Calculated properties

When triclinic Al₂Ge₄O₁₁ [P-1] is calculated with rev-vdW-DF2, the calculated smallest direct gap is 2.063 eV.

We ran HSE06 on tetragonal GaInN₂ [P-4m2] and found that its calculated smallest direct gap is 1.413 eV. In experiments on In0.5Ga0.5N (alloy, wurtzite, P63mc), the band gap is 1.75 eV (film, 295 K, optical absorption).

When cubic NiHfGe [F-43m] (-1.2% biaxial strain in the (001) plane) is calculated with r²SCAN, the calculated smallest direct gap is 1.490 eV.

When trigonal AlIn₂N₃ [P-3m1] is calculated with LDA, the calculated smallest direct gap is 1.303 eV.